LaNiO3 in Pnma
functional: r²SCAN+U
distance to the convex hull: 0.0 meV/atom
DOS(EF): 0.13 per eV per atom
bare electronic specific heat coefficient γ: 1.55 mJ/(mol K²)
density: 7.16 g/cm^3
lab value: LaNiO3 (R-3c): Sommerfeld coefficient 11.7 mJ/(mol K²) (on a single crystal); LaNiO3 (rhombohedral, R-3c): density 7.219 g/cm³

LiTiZnGa in Pmmm
functional: PBEsol+DMFT
coefficient of the T-linear term in the electronic heat capacity: 5.932 mJ/(mol K²)

MgH2P2O6·4H2O in P-1
functional: r²SCAN+rVV10
CV at 50 K: 44 J/(mol K)
CV at 100 K: 115 J/(mol K)
CV at 200 K: 223 J/(mol K)
CV at 298 K: 297 J/(mol K)
CV at 600 K: 407 J/(mol K)
CV at 1000 K: 467 J/(mol K)

CsMnRhAs2 in I-4m2
functional: r2SCAN
distance to the convex hull: 84 meV/atom
E_coh: 3.61 eV atom⁻¹
DOS(EF): 0.36 per eV per atom
bare electronic specific heat coefficient γ: 4.20 mJ/(mol K²)
density: 6.06 g/cm^3

LaIrFeB2 in I-4m2
functional: PBEsol+DMFT
coefficient of the T-linear term in the electronic heat capacity: 3.980 mJ/(mol K²)

Sc2Rh6B in Fm-3m
functional: PBEsol+DMFT
coefficient of the T-linear term in the electronic heat capacity: 15.579 mJ/(mol K²)

Pt7Al in Fm-3m
functional: r2SCAN
distance to the convex hull: 27 meV/atom
E_coh: 5.77 eV atom⁻¹
DOS(EF): 1.16 per eV per atom
bare electronic specific heat coefficient γ: 21.84 mJ/(mol K²)
density: 19.2 g/cm^3
SOC-corrected formation energy: -0.347 eV atom⁻¹

Tl2O in R-3m
functional: r²SCAN+rVV10
CV at 50 K: 40.5 J/(mol K)
CV at 100 K: 57.6 J/(mol K)
CV at 200 K: 69.0 J/(mol K)
CV at 298 K: 72.0 J/(mol K)
CV at 600 K: 74.1 J/(mol K)
CV at 1000 K: 74.7 J/(mol K)
lab value: heat capacity 78.9 J/(mol K) (298.15 K)

La3MgAl8 in R3m
functional: r2SCAN
distance to the convex hull: 62 meV/atom
E_coh: 3.91 eV atom⁻¹
DOS(EF): 0.68 per eV per atom
bare electronic specific heat coefficient γ: 19.2 mJ/(mol K²)
density: 4.21 g/cm^3

Na6Fe3P4O16 in P21/c
functional: a learned potential, harmonic, on a structure that the potential relaxed and DFT didn't
upper-to-lower edge frequency ratio of the lowest phonon band gap (machine-learning potential, 1 if no gap): 1.02
ZPE (MLIP): 79.9 meV/atom
S_vib (298 K, MLIP): 554 J/(mol K)

Sc2PdZn in P4/mmm
functional: PBEsol+DMFT
coefficient of the T-linear term in the electronic heat capacity: 5.988 mJ/(mol K²)

melt-quenched amorphous hafnium lanthanum aluminum oxynitride (La/(Hf+La+Al) = 0.34, Al/(Hf+La+Al) = 0.16, N/(N+O) = 0.21)
functional: r²SCAN+rVV10
remark: a learned potential made the glass
vibrational entropy at room temperature: 2.61 k_B per atom
zero-point energy (ZPE): 64.6 meV/atom

LaRh2GaSb in P4/nmm
functional: r2SCAN
distance to the convex hull: 50 meV/atom
E_coh: 4.95 eV atom⁻¹
DOS(EF): 0.87 per eV per atom
bare electronic specific heat coefficient γ: 10.20 mJ/(mol K²)
density: 8.80 g/cm^3
SOC-corrected formation energy: -0.913 eV atom⁻¹

In7Bi3 in Cmmm
functional: r²SCAN+rVV10
distance to the convex hull: 64 meV/atom
E_coh: 2.58 eV atom⁻¹
DOS(EF): 0.46 per eV per atom
bare electronic specific heat coefficient γ: 10.9 mJ/(mol K²)
density: 8.42 g/cm^3
SOC-corrected formation energy: 0.038 eV atom⁻¹

Ca2ScAg2 in P4/mbm
functional: r2SCAN
distance to the convex hull: 86 meV/atom
E_coh: 2.95 eV atom⁻¹
DOS(EF): 0.60 per eV per atom
bare electronic specific heat coefficient γ: 7.05 mJ/(mol K²)
density: 4.34 g/cm^3

Fe2RuPt8 in C2/m
functional: r2SCAN
distance to the convex hull: 68 meV/atom
E_coh: 5.71 eV atom⁻¹
DOS(EF): 0.79 per eV per atom
bare electronic specific heat coefficient γ: 20.6 mJ/(mol K²)
density: 18.08 g/cm^3
SOC-corrected formation energy: -0.148 eV atom⁻¹

V4Zn in I4/mmm
functional: r2SCAN
distance to the convex hull: 17 meV/atom
E_coh: 4.05 eV atom⁻¹
DOS(EF): 1.00 per eV per atom
bare electronic specific heat coefficient γ: 11.75 mJ/(mol K²)
density: 6.51 g/cm^3

melt-quenched amorphous Zr0.63Al0.37O1.81
functional: r²SCAN+rVV10
remark: a learned potential made the glass
vibrational entropy at room temperature: 2.03 k_B per atom
zero-point energy (ZPE): 75.9 meV/atom

CsReO4 in Pnma
functional: r2SCAN
50 K vibrational entropy: 49.2 J/(mol K)
100 K vibrational entropy: 95.4 J/(mol K)
200 K vibrational entropy: 157.2 J/(mol K)
298 K vibrational entropy: 200.4 J/(mol K)
600 K vibrational entropy: 288.6 J/(mol K)
1000 K vibrational entropy: 360.6 J/(mol K)

fluorite-type AuGa2
functional: r2SCAN
50 K vibrational entropy: 21.3 J/(mol K)
100 K vibrational entropy: 53.4 J/(mol K)
200 K vibrational entropy: 98.4 J/(mol K)
298 K vibrational entropy: 126.9 J/(mol K)
600 K vibrational entropy: 178.2 J/(mol K)
1000 K vibrational entropy: 216.3 J/(mol K)

CuCo4Ni3 in C2/m
functional: PBEsol+DMFT
coefficient of the T-linear term in the electronic heat capacity: 149.76 mJ/(mol K²)

RbCaRu2O8 in P-3m1
functional: r2SCAN
distance to the convex hull: 66 meV/atom
E_coh: 4.64 eV atom⁻¹
DOS(EF): 0.71 per eV per atom
bare electronic specific heat coefficient γ: 20.0 mJ/(mol K²)
density: 3.20 g/cm^3

Ra2YCr3O8 in P4/mmm
functional: r²SCAN+U
distance to the convex hull: 94 meV/atom
DOS(EF): 0.12 per eV per atom
bare electronic specific heat coefficient γ: 4.1 mJ/(mol K²)
density: 7.51 g/cm^3
SOC-corrected formation energy: -2.711 eV atom⁻¹

AuGeTe in P21/c
functional: r²SCAN+rVV10
distance to the convex hull: 49 meV/atom
E_coh: 3.47 eV atom⁻¹
DOS(EF): 0.33 per eV per atom
bare electronic specific heat coefficient γ: 2.31 mJ/(mol K²)
density: 8.86 g/cm^3
SOC-corrected formation energy: 0.000 eV atom⁻¹

CaYbAgSi3 in Fmmm
functional: r2SCAN
distance to the convex hull: 0.0 meV/atom
E_coh: 4.05 eV atom⁻¹
DOS(EF): 0.35 per eV per atom
bare electronic specific heat coefficient γ: 4.98 mJ/(mol K²)
density: 5.41 g/cm^3
SOC-corrected formation energy: -0.556 eV atom⁻¹

Ni2Co3Pd in P-6m2, -1% biaxial strain in the (11-20) plane
functional: PBEsol+DMFT
coefficient of the T-linear term in the electronic heat capacity: 153.90 mJ/(mol K²)

V3N in P6322
functional: PBEsol+DMFT
coefficient of the T-linear term in the electronic heat capacity: 17.752 mJ/(mol K²)

cubic LaCuO3, at 16 GPa
functional: PBEsol+DMFT
coefficient of the T-linear term in the electronic heat capacity: 3.135 mJ/(mol K²)

MgCoNi in Amm2
functional: r2SCAN
distance to the convex hull: 27 meV/atom
E_coh: 3.77 eV atom⁻¹
DOS(EF): 0.62 per eV per atom
bare electronic specific heat coefficient γ: 4.41 mJ/(mol K²)
density: 6.03 g/cm^3

CaPbTi2O6 in Amm2
functional: PBEsol
min. optical phonon freq. at Γ (imag. as negative): 72.68 cm⁻¹
constant-pressure heat capacity (Cp) at room temperature: 198.0 J/(mol K)
standard entropy at 298.15 K: 217.2 J/(mol K)

Na3CeU3Se8 in R-3m
functional: r²SCAN+rVV10
E_coh: 4.80 eV atom⁻¹
DOS(EF): 0.42 per eV per atom
bare electronic specific heat coefficient γ: 14.7 mJ/(mol K²)
density: 6.15 g/cm^3
SOC-corrected formation energy: -1.629 eV atom⁻¹

Sc3ReO in C2/m
functional: PET-MAD, by thermodynamic integration
uMLIP-predicted melting point: 1296 K
uMLIP-predicted latent heat of melting: 63.5 kJ/mol
ΔV_fus/V from a universal MLIP: 8.6 %